{"compound": "triclinic C22H34O4", "space_group": "P-1", "method": "r2SCAN+rVV10", "mean C Bader volume [Å^3]": 8.3, "mean H Bader volume [Å^3]": 6.4, "mean O Bader volume [Å^3]": 13.7}
{"compound": "monoclinic Hf2TeO6", "space_group": "P21/c", "method": "r2SCAN+rVV10", "cell volume per atom [Å3/atom]": 12}
{"compound": "cubic KTaO3", "method": "optB86b-vdW", "bulk elastic modulus [GPa]": 199, "expt.": "bulk modulus = 235 GPa (cubic perovskite, adiabatic)"}
{"compound": "Pr5Sn3", "space_group": "P63/mcm", "system": "(10-10) surface, ending in Sn over Pr", "method": "r2SCAN", "work function φ [eV]": 4.1}
{"compound": "orthorhombic Mg3In2Ga(010) slab", "space_group": "Cmmm", "system": "20.4-Å-thick slab", "method": "r2SCAN", "density of states within about 0.2 eV of the Fermi energy [states/eV per atom]": 0.387}
{"compound": "trigonal ZnTiN2", "space_group": "P3m1", "method": "HSE06", "computed VBM–CBM gap [eV]": 2.2}
{"compound": "orthorhombic VOI", "space_group": "Pmmn", "method": "r2SCAN+U+rVV10", "formation enthalpy [eV atom⁻¹]": -1.6}
{"compound": "tetragonal ordered Ti3ZnAl0.5In1.5", "space_group": "I4mm", "method": "PBEsol", "density of states within about 0.4 eV of the Fermi energy [states/eV per atom]": 0.906}
{"compound": "TaFeGe", "space_group": "Pnma", "method": "r2SCAN", "one-dimensional r.m.s. amplitude of vibration of tantalum atoms at 0 K [Å]": 0.029, "one-dimensional r.m.s. amplitude of vibration of iron atoms at 0 K [Å]": 0.041, "one-dimensional r.m.s. amplitude of vibration of germanium atoms at 0 K [Å]": 0.036}
{"compound": "hexagonal TiSe2", "space_group": "P63mc", "system": "under biaxial strain of +0.8% in the (0001) plane", "method": "rev-vdW-DF2", "cell volume per atom [Å3/atom]": 22, "expt.": "unstrained TiSe2 (P-3m1): volume = 21.60 Å³/atom (diffraction)"}
{"compound": "monoclinic ordered In0.5Al0.25Ga0.25P0.5Sb0.5", "space_group": "Cm", "system": "under biaxial strain of -0.8% in the (010) plane", "method": "r2SCAN", "lowest optical phonon frequency at Γ (imaginary shown as negative) [1/cm]": 43.15}
{"compound": "CdZnSeS", "space_group": "R3m", "system": "holes", "method": "HSE06 with spin–orbit coupling", "largest ratio of power factor to scattering time at room temperature with a thermopower of at least 100 μV/K in magnitude [×10¹⁰ W/(m K² s)]": 4.3, "largest ratio of power factor to scattering time at 600 K with a thermopower of at least 100 μV/K in magnitude [×10¹⁰ W/(m K² s)]": 15}
{"compound": "AuBe5-type ZrNi5", "space_group": "F-43m", "method": "r2SCAN", "remark": "metallic, and in good metals electrons carry most of the heat", "bulk/shear modulus ratio": 2.02, "speed of sound (longitudinal) [km s⁻¹]": 6.13, "shear wave velocity [km s⁻¹]": 3.35, "mean sound velocity v_m [km s⁻¹]": 3.74, "Debye temperature T_D [K]": 483, "minimum lattice thermal conductivity κ_min [W/m·K]": 1.3, "expt.": "Debye temperature = 485 K (AuBe5 type)"}
{"compound": "monoclinic ordered AgInSe1.5S0.5", "space_group": "C2", "method": "r2SCAN+rVV10", "elastic constant C44 [GPa]": 20.0, "elastic constant C55 [GPa]": 11.0, "elastic constant C66 [GPa]": 21.5, "elastic constant C15 [GPa]": -9.5, "elastic constant C25 [GPa]": -1.2, "elastic constant C35 [GPa]": 1.1}
{"compound": "monoclinic Ba2MgInAu4Zn4", "space_group": "C2/m", "method": "r2SCAN", "remark": "without LO-TO splitting", "highest Γ-point phonon frequency [1/cm]": 217}
{"compound": "monoclinic Ba2Ag2S2Se", "space_group": "C2/m", "method": "r2SCAN", "formation enthalpy [eV atom⁻¹]": -1.4}